First-principles data

[r2SCAN+rVV10] Cs2Li2GeCl6 in C2/m: Li NQCC (absolute value) = 0.263 MHz, highest-frequency Li NQR line = 0.132 MHz, EFG tensor eigenvalue Vzz for Ge = 1.84 ×10²¹ V/m², asymmetry parameter of the electric field gradient at Ge = 0.18, Ge NQCC (absolute value) = 8.74 MHz, highest-frequency Ge NQR line = 1.45 MHz
[r²SCAN] Zr4RuN2 in Cmcm: N NQCC (absolute value) = 0.196 MHz, highest-frequency N NQR line = 0.167 MHz
[r2SCAN+rVV10] C14H13BrN2O2S in P-1: Br NQCC (absolute value) = 546 MHz, highest-frequency Br NQR line = 273 MHz
[r²SCAN] ScAu4ZnAl2 in R-3m: Zn NQCC (absolute value) = 3.84 MHz, highest-frequency Zn NQR line = 1.15 MHz, EFG tensor eigenvalue Vzz for Al = 1.89 ×10²¹ V/m², asymmetry parameter of the electric field gradient at Al = 0.00, Al NQCC (absolute value) = 6.70 MHz, highest-frequency Al NQR line = 2.01 MHz
[r²SCAN] Ca2Ti2O5Se2 in C2/m: Ti NQCC (absolute value) = 21.9 MHz, highest-frequency Ti NQR line = 4.69 MHz, EFG tensor eigenvalue Vzz for Se = 62.9 ×10²¹ V/m², asymmetry parameter of the electric field gradient at Se = 0.05
[r²SCAN] Sc14ZrAl in Amm2: Al NQCC (absolute value) = 8.63 MHz, highest-frequency Al NQR line = 2.55 MHz
[r²SCAN] CaBiGaB2O7 in Cmm2: Bi NQCC (absolute value) = 111 MHz, highest-frequency Bi NQR line = 17.0 MHz, EFG tensor eigenvalue Vzz for Ga = 5.08 ×10²¹ V/m², asymmetry parameter of the electric field gradient at Ga = 0.24, Ga NQCC (absolute value) = 21.0 MHz, highest-frequency Ga NQR line = 10.6 MHz
[r²SCAN] SrScAu2 in P4/mmm: Sc NQCC (absolute value) = 7.91 MHz, highest-frequency Sc NQR line = 1.69 MHz
[r2SCAN+U+rVV10] NiPtCl6 in P-31c: Cl NQCC (absolute value) = 48.4 MHz, highest-frequency Cl NQR line = 25.6 MHz
[r²SCAN] VRhPdCu in P4mm: Cu NQCC (absolute value) = 13.0 MHz, highest-frequency Cu NQR line = 6.48 MHz
[r²SCAN] tetragonal barium molybdate: Mo NQCC (absolute value) = 1.97 MHz, highest-frequency Mo NQR line = 0.591 MHz, EFG tensor eigenvalue Vzz for O = 2.12 ×10²¹ V/m², asymmetry parameter of the electric field gradient at O = 0.33, O NQCC (absolute value) = 1.31 MHz, highest-frequency O NQR line = 0.386 MHz; vs measured: quadrupole coupling = 1.68 MHz (for Mo, for ⁹⁵Mo)
[r²SCAN] La2TiRh3As4 in P-4m2: Ti NQCC (absolute value) = 7.35 MHz, highest-frequency Ti NQR line = 1.57 MHz
[r2SCAN+U] ZnNiO2 in R-3m: Ni NQCC (absolute value) = 0.281 MHz, highest-frequency Ni NQR line = 0.141 MHz, EFG tensor eigenvalue Vzz for O = -0.078 ×10²¹ V/m², asymmetry parameter of the electric field gradient at O = 0.00, O NQCC (absolute value) = 0.048 MHz, highest-frequency O NQR line = 0.014 MHz
[r²SCAN] LiY2TaO6 in R3: Ta NQCC (absolute value) = 702 MHz, highest-frequency Ta NQR line = 150 MHz
[r2SCAN+U] BaNi(SeO3)2 in C2/c: Ni NQCC (absolute value) = 61.8 MHz, highest-frequency Ni NQR line = 31.0 MHz, EFG tensor eigenvalue Vzz for Se = -31.4 ×10²¹ V/m², asymmetry parameter of the electric field gradient at Se = 0.09
[r²SCAN] ScTaCo2Sb2 in Pmn21: Ta NQCC (absolute value) = 231 MHz, highest-frequency Ta NQR line = 47.9 MHz
[r2SCAN+U] Ag3CrCl2F6 in C2/m: Cl NQCC (absolute value) = 23.9 MHz, highest-frequency Cl NQR line = 13.3 MHz
[r²SCAN] SrLaNi2Sb2 in P-3m1: La NQCC (absolute value) = 15.9 MHz, highest-frequency La NQR line = 3.40 MHz, EFG tensor eigenvalue Vzz for Ni = 1.63 ×10²¹ V/m², asymmetry parameter of the electric field gradient at Ni = 0.00, Ni NQCC (absolute value) = 6.39 MHz, highest-frequency Ni NQR line = 3.19 MHz
[r²SCAN] SrAlRuO6 in P312: Al NQCC (absolute value) = 0.501 MHz, highest-frequency Al NQR line = 0.150 MHz, EFG tensor eigenvalue Vzz for Ru = -15.2 ×10²¹ V/m², asymmetry parameter of the electric field gradient at Ru = 0.00, Ru NQCC (absolute value) = 169 MHz, highest-frequency Ru NQR line = 50.7 MHz
[r²SCAN] Mg2Co5B4 in Fmmm: B NQCC (absolute value) = 1.10 MHz, highest-frequency B NQR line = 0.627 MHz
[r²SCAN] K2CaCr2O8·2H2O in P-1: Ca NQCC (absolute value) = 1.34 MHz, highest-frequency Ca NQR line = 0.279 MHz, EFG tensor eigenvalue Vzz for Cr = -1.30 ×10²¹ V/m², asymmetry parameter of the electric field gradient at Cr = 0.69, Cr NQCC (absolute value) = 4.72 MHz, highest-frequency Cr NQR line = 2.54 MHz
[r²SCAN] Ac5Bi2O10Cl in C2/m: Cl NQCC (absolute value) = 4.79 MHz, highest-frequency Cl NQR line = 2.40 MHz
[r²SCAN] Sr2CaIr in Pnma: Ca NQCC (absolute value) = 3.81 MHz, highest-frequency Ca NQR line = 0.802 MHz
[r²SCAN] LaAlGeO5 in C2/c: Al NQCC (absolute value) = 16.9 MHz, highest-frequency Al NQR line = 4.88 MHz, EFG tensor eigenvalue Vzz for Ge = 3.04 ×10²¹ V/m², asymmetry parameter of the electric field gradient at Ge = 0.04, Ge NQCC (absolute value) = 14.4 MHz, highest-frequency Ge NQR line = 2.40 MHz